{"formula": "zircon-type ScVO4", "sg": "I41/amd", "case": "Y substituting for V, 1 in 6", "xc": "GW (G0W0 from PBE)", "calculated widest gap near the Fermi level [eV]": 4.434, "calculated gap between filled and empty levels [eV]": 4.434, "experimental value": "undoped ScVO4 (I41/amd): optical gap = 3.49 eV (77 K, lowest band of the luminescence excitation spectrum)"}
{"formula": "ordered NiGe0.25Si0.75", "sg": "P21/m", "xc": "r²SCAN", "rms displacement at 298 K (Si, a) [Å]": 0.071, "rms displacement at 298 K (Si, b) [Å]": 0.071, "rms displacement at 298 K (Si, c) [Å]": 0.073}
{"formula": "Al2CuPt2NiTi2", "sg": "P-4m2", "xc": "r²SCAN", "states at Fermi level with spin-orbit coupling [per eV per atom]": 0.53, "cohesive energy with spin-orbit coupling [eV/atom]": 5.20}
{"formula": "Sc2Ti2O7", "sg": "C2/m", "xc": "r²SCAN", "density [g/cm³]": 3.43, "cohesive energy [eV/atom]": 6.95}
{"formula": "Ni12Tb2As7", "sg": "P-6", "xc": "r²SCAN", "nearest neighbours (Ni–As) [Å]": 2.24, "nearest neighbours (Tb–As) [Å]": 2.96}
{"formula": "GaCr8Ta3", "sg": "P3m1", "xc": "r²SCAN", "field gradient Vzz (Ga) [×10²¹ V/m²]": 0.01}
{"formula": "Sc3SiN", "sg": "P4/mbm", "xc": "GGA-PBEsol", "formation energy [eV per atom]": -1.25}
{"formula": "As2Se3", "sg": "R-3m", "xc": "r2SCAN with spin–orbit coupling", "remark": "The undoped crystal's own electrons and holes change the coefficient by 10 μV/K or more up to 10¹⁸ per cm³ at 600 K and up to 10¹⁹ at 900 K, and the second set's often at heavier doping and lower temperature too. Those values, of which some even have their sign reversed, hang on the gap, and on giving electrons and holes the same relaxation time. r2SCAN usually makes a gap too narrow. HSE06 gives these bands a gap of 0.74 eV", "undoped Seebeck coefficient (300 K) [μV/K]": -244, "undoped Seebeck coefficient (600 K) [μV/K]": -116, "undoped Seebeck coefficient (900 K) [μV/K]": -81}
{"formula": "CrTaP", "sg": "P4/nmm", "xc": "r²SCAN", "net magnetic moment [μB per atom]": 0.00}
{"formula": "L10 NiCo", "sg": "P4/mmm", "xc": "r²SCAN", "resistivity times mean free path [10⁻¹⁶ Ω m²]": 6.5, "resistivity times mean free path, along the best axis [10⁻¹⁶ Ω m²]": 6.1, "resistivity times mean free path, along the worst axis [10⁻¹⁶ Ω m²]": 7.4, "spin polarisation of the current, negative for the minority spin [%]": 44}
{"formula": "L-Mg2NF", "xc": "GGA-PBEsol", "calculated band gap [eV]": 2.19}
{"formula": "AlFeNa2O4", "sg": "P2/m", "xc": "HSE", "calculated least direct gap [eV]": 3.08}
{"formula": "Li5Sn", "sg": "P6/mmm", "xc": "r2SCAN with the coupling to phonons", "Sommerfeld coefficient γ in r2SCAN [mJ/(mol K²)]": 9.27}
{"formula": "FeKAsF6", "sg": "C2", "xc": "HSE", "sizes of the largest moments within atomic spheres (Fe) [μB]": 3.37}
{"formula": "Sc2AgGa", "sg": "P4/mmm", "xc": "GGA-PBEsol", "remark": "doubtful", "mean Fermi velocity [10⁵ m/s]": 2.773}
{"formula": "Bi2KRb3O5", "sg": "Cm", "xc": "HSE", "calculated band gap [eV]": 4.05}